First-principles data

When AcTlSe2 [R-3m] is calculated with PBEsol+SOC, the theoretical E_g is 1.58 eV.

We ran HSE06 on AgAuAl2O4 [P-6m2] and found that its theoretical E_g is 1.49 eV.

We ran HSE06 on Mg2MnSbO6 [P21/m] and found that its theoretical E_g is 2.51 eV.

We ran r2SCAN on orthorhombic tungsten diphosphide and found that its theoretical E_g is 0.00 eV. In experiments on it, the band gap is 0 eV (a metal, no gap).

When C9H7FO4 [P-1] is calculated with HSE06, the theoretical E_g is 4.14 eV.

When YNiSb [F-43m] is calculated with SCAN+rVV10, the theoretical E_g is 0.39 eV.

When Ca2Ru3O8 [C2/m] is calculated with r2SCAN, the theoretical E_g is 0.37 eV.

We ran mBEEF on ScHfNO2 [I212121] (-1% biaxial strain in the (001) plane) and found that its theoretical E_g is 2.80 eV.